Calculated properties

hexagonal La$_{2}$O$_{3}$ | DFT-HSE06 | calculated largest energy gap near the Fermi level 5.283 eV | calculated HOMO-LUMO energy gap ΔE$_{HL}$ 5.283 eV [observed: band gap 5.5 eV]
Ni$_{2}$Pd$_{4}$P$_{3}$ in Amm2 | DFT-r2SCAN (remark: metallic, and in good metals electrons carry most of the heat) | Pugh ratio (K/G) 5.73 | compressional wave velocity 4.70 km/s | v$_{t}$ 1.77 km/s | Debye-averaged speed of sound 2.01 km/s | T$_{D}$ 253 K | κ$_{min}$ 0.82 W/(m·K)
Cs$_{2}$Al$_{2}$As$_{2}$O$_{7}$ in Imm2, (010) facet, terminated by a half-occupied layer of Cs$_{2}$O, with AlO beneath | DFT-r2SCAN | E$_{SS}$ − E$_{V}$ (filled surface states) 0.81 eV | depth of empty surface states below the conduction band minimum 0.44 eV | mean of the two principal surface stresses (tension positive) 0.3 N/m
NiRu4P3 in P63mc | DFT-r2SCAN | CIELAB lightness 75 | CIELAB red-green coordinate a* 0.00 | CIELAB b* (+ yellow, − blue) 0.00 | C* 0.00
hexagonal Ce1 In1 Pd2 in P6_3/mmc | DFT-r2SCAN | 5d-projected electron count per Ce site in the occupied bands 2.1 | band center ε_5d − E$_{F}$ of occupied Ce states -2.46 eV | 4f-projected electron count per Ce site in the occupied bands 1.1 | band center ε_4f − E$_{F}$ of occupied Ce states -0.34 eV | 4d-projected electron count per Pd site in the occupied bands 9.3 | band center ε_4d − E$_{F}$ of occupied Pd states -3.19 eV
MgSnTeO6 in P321 | DFT-HSE06 | calculated minimum direct band gap 4.17 eV | calculated E$_{g}$^SOC 4.07 eV | calculated minimum direct band gap with spin-orbit coupling 4.17 eV
BeZnGe2As4 in I-4, C on As's site, in the growth that favours it most | r2SCAN with HSE06 band edges | formation energy in the 0 charge state with the Fermi level at the valence band maximum 2.61 eV | formation energy in the -1 charge state with the Fermi level at the valence band maximum 2.63 eV
Cs$_{3}$Li$_{2}$PuBr$_{9}$ in P$\bar{3}$m1 | r2SCAN+rVV10 | nearest-neighbour Li–Br distance 2.47 Å | nearest-neighbour Pu–Br distance 2.75 Å | nearest-neighbour Cs–Br distance 3.70 Å
SrMg8Rh4 in I4/mmm | DFT-r2SCAN | spectral width of the hyperbolic regime 0.00 eV | mean imaginary dielectric constant ε₂ due to interband transitions at wavelengths of 800 to 2500 nm 29
AgCrSe$_{2}$ in R$\bar{3}$m | DFT-r2SCAN | in-plane (ab) electron effective mass 0.41 m_0 | electron effective mass along c 14 m_0
Cu4Au3Al in Immm | DFT-r2SCAN | Cu 3d PDOS at E$_{F}$ (states/eV/Cu atom) 0.087 | Au 5d PDOS at E$_{F}$ (states/eV/Au atom) 0.066 | Al 3p PDOS at E$_{F}$ (states/eV/Al atom) 0.35
elpasolite Cs$_{2}$NaInF$_{6}$ | DFT-r2SCAN | bulk elastic modulus 40 GPa
Cu$_{4}$Pt$_{3}$O$_{8}$ in R$\bar{3}$m, temperature: 600, bands: hse06, carriers: holes, doping: 19 | strained cells' stresses (r2SCAN+U) | P-wave modulus M as provided to AMSET 188 GPa
MoPt$_{3}$ in Pm$\bar{3}$m, -0.75% biaxial strain in the (001) plane | AM05 | DOS within ~0.2 eV of E$_{F}$ 1.334 states/eV per atom | average electron speed at the Fermi level 2.889 10⁵ m/s | spin polarization P close to the Fermi level 3.58 % | max. atomic spin moment m$_{s}$ 0.864 Bohr magnetons | E(ε) − E(0) 1.751 meV per atom | average in-plane stress (tensile positive) -2.444 GPa
PtAgAu$_{2}$ in P4/mmm | DFT-r2SCAN | shortest Ag–Ag bond length 2.85 Å | shortest Au–Au bond length 2.85 Å | shortest Pt–Pt bond length 2.85 Å
HfTiNb$_{2}$Co$_{2}$Si$_{4}$ in Cm | DFT-r2SCAN | ρ$_{calc}$ 7.468 g/cc | nearest-neighbor distance averaged over all atoms 2.383 Å | unit-cell parameter a 9.579 Å | b-axis length 3.763 Å | c-axis length 9.057 Å | β angle of the conventional unit cell 118.9 °
La$_{2}$Ti$_{2}$O$_{7}$ in P2$_{1}$, conduction-band electrons | r2SCAN + SOC | Seebeck coefficient S at T = 300 K and doping concentration 1e+18 cm⁻³ -580 μV/K | Seebeck coefficient S at T = 300 K and doping concentration 1e+19 cm⁻³ -383 μV/K | Seebeck coefficient S at T = 300 K and doping concentration 1e+20 cm⁻³ -194 μV/K | Seebeck coefficient S at T = 300 K and doping concentration 1e+21 cm⁻³ -76 μV/K
non-crystalline InGaZnO$_{4}$, Zn-on-Ga antisite defect, mean over sites | DFT-r2SCAN (remark: the same calculation in HSE06 failed its lab check; a learned potential made the glass) | trap level E$_{t}$ − E$_{v}$ (−/0) 0.26 eV
PBr$_{3}$ in Pnma | r2SCAN+rVV10 | electron effective mass m* 1.60 m_0
Sr$_{2}$Mg$_{3}$Zn$_{6}$ in Cmmm | DFT-r2SCAN | formation energy from the elements -0.1 eV atom⁻¹
CoIr3 in P-6m2 | DFT-r2SCAN | average Bader volume of Co 10.2 Å³ | average Bader volume of Ir 14.7 Å³
orthorhombic Sb2Se3 in Pnma | DFT-r2SCAN | calculated minimum direct band gap 1.19 eV [observed: smallest direct gap 1.17 eV (orthorhombic, 298 K)]
Ti2Mo in C2/m | DFT-r2SCAN | Mo quadrupolar coupling magnitude 5.03 MHz | maximum molybdenum nuclear quadrupole resonance (NQR) frequency 1.48 MHz
Mn$_{4}$CoIrSi$_{2}$ in P$\bar{4}$m2 | DFT-r2SCAN | V$_{zz}$(Co) 2.04 ×10²¹ V/m² | (V$_{xx}$ − V$_{yy}$)/V$_{zz}$ at the Co site 0.00 | Co quadrupolar coupling magnitude 20.7 MHz | maximum cobalt nuclear quadrupole resonance (NQR) frequency 4.43 MHz | V$_{zz}$(Si) 0.47 ×10²¹ V/m² | (V$_{xx}$ − V$_{yy}$)/V$_{zz}$ at the Si site 0.80
Pb$_{4}$SnSe$_{3}$Te$_{2}$ in R3m | mBEEF | calculated bandgap energy 0.6 eV
CaAlSn$_{2}$ in I4/mmm | DFT-r2SCAN | position of the reflectivity dip 610 nm | reflectivity at the dip wavelength 50 %
Pd$_{3}$Al in contact with a-Al$_{2}$O$_{3}$ | DFT-r2SCAN (remark: a learned potential made the glass) | workfunction of the detached gate metal 4.619 eV | work of separation W$_{sep}$ without relaxation 1.098 J/m²
MnCu$_{8}$ in I4/mmm | r2SCAN, from the optical spectrum | ħω_p (Drude) 5.77 eV
TlPbI$_{3}$ in Cmcm | r2SCAN+rVV10 | rigidity modulus 6.8 GPa | Young's modulus 18.6 GPa | Poisson's ratio σ 0.36 | ρ$_{calc}$ 6.48 g/cc | bulk modulus of elasticity 21.7 GPa | elastic anisotropy (universal index) 2.7 [observed: density 6.6 g/cm³ (measured density)]
Fm-3m BaF2(111)/R-3m RbLaS2(0001) | r2SCAN+rVV10 with HSE06 band edges | valence band lineup (film measured from the substrate) -5.32 eV | conduction band lineup (film measured from the substrate) 0.0875 eV
Lu$_{3}$Ga$_{5}$O$_{12}$ garnet | DFT-HSE06 | calculated minimum direct band gap 5.21 eV [observed: optical gap 5.53 eV (295 K, absorption onset)]
HoNiSi2 in Cmcm, (131) surface, ending in Ni over Si | DFT-r2SCAN | mean of the two principal surface stresses (tension positive) 1.2 N/m